Simulation summary

NbSi$_{31}$ in I-43m
functional: r2SCAN
remark: the magnetic order is undecided
maximum on-site magnetic moment: 0.51 μ_B
magnetization: 0.02 T
spin polarization ratio at the Fermi energy (absolute value): 100 %
energy gain of the FM state over the most stable alternative spin configuration: 2 meV per magnetic atom

KLaO$_{2}$ in P6$_{3}$/mmc, spin-unpolarized
functional: r2SCAN
density: 4.86 g/cm³
cohesion energy: 5.35 eV/atom
lab value: KLaO2 (α-NaFeO2 type, R-3m): density = 4.72 g/cm³ (X-ray density)

Ge$_{2}$Na$_{4}$S$_{6}$Sn in C2
functional: r2SCAN
volume: 22.6 Å3/atom

GaLiO$_{2}$ in I4$_{1}$/amd
functional: PBEsol
volume: 8.7 Å3/atom
lab value: GaLiO2 (Pna21): volume = 10.75 Å³/atom (diffraction)

rhombohedral BiFeO$_{3}$
functional: r²SCAN+U
max. AM spin splitting: 0.32 eV
average AM spin splitting: 0.052 eV
energy of the lowest non-altermagnetic order relative to the lowest altermagnetic order: 58.6 meV per magnetic atom

FeO in I4$_{1}$/acd
functional: a study of an altermagnet's splitting in HSE06 (with r²SCAN+U's k-mesh correction)
remark: from a coarse k-mesh
average altermagnetic spin splitting (HSE06): 0.481 eV

BGaPSb in P3m1, +4.5% (0001) biaxial strain
functional: PBE0@PBE
calculated band gap: 1.41 eV

CaCN2 in R-3m, +0.8% biaxial strain in the (0001) plane
functional: PBE
volume: 15.1 Å3/atom
lab value: unstrained CaCN2 (R-3m): volume = 14.54 Å³/atom (diffraction)

LaAuAl3 in I4mm
functional: r2SCAN
formation energy per atom: -0.72 eV/atom

fluorite-type AuIn$_{2}$
functional: r2SCAN
electron-phonon resistivity at 300 K: 7.8 μΩ-cm
lab value: resistivity = 6.3 μΩ cm (273 K)

ilmenite-type MgO$_{3}$Sn in R-3
functional: PET-OMAD-S (machine-learned potential)
bulk modulus K: 148 GPa

ScPt in R-3m
functional: PBEsol
electronic DOS in a window of about ±0.4 eV centered on the Fermi energy: 0.643 states/eV per atom
Voigt–Reuss–Hill shear modulus: 44.23 GPa
aggregate Young's modulus Y (VRH): 121.0 GPa
c$_{11}$: 221.4 GPa
c$_{12}$: 122.1 GPa
c$_{13}$: 112.0 GPa

NiTaTe2 in Pmna
functional: r²SCAN+rVV10
formation energy per atom: -0.42 eV/atom

CuAu-I AlAs$_{2}$Ga, uniaxial ε_[001] = +1.6%, ε$_{⊥}$ = 0
functional: HSE06@PBE
calculated band gap: 1.70 eV

BLiO$_{4}$Zn$_{2}$ in Pc
functional: PBEsol
bulk modulus: 143 GPa
G: 65 GPa
tensile modulus: 170 GPa

B$_{2}$MnV$_{3}$ in Amm2
functional: r2SCAN
total magnetic moment per atom: 0.03 μB per atom